First-principles data

Task: estimate the r²SCAN+rVV10 result for C12H16ClN (P21, monoclinic).
Answer: atomic volume 9.9 Å³ per atom

Q: What does DFT-r2SCAN give for CoPtRhV (Pmmm, orthorhombic)?
A: The atomic volume is 13.3 Å³ per atom.

Task: estimate the revPBE+D3 result for pyrite-type manganese ditelluride (Pa-3, cubic) (remark: D3 may have made this false).
Answer: atomic volume 22.3 Å³ per atom
Experiment gives it a volume of 27.89 Å³/atom (diffraction).

Q: What does DFT-r2SCAN give for ordered CuScS1.5Te0.5 (C2, monoclinic)?
A: The atomic volume is 19.8 Å³ per atom.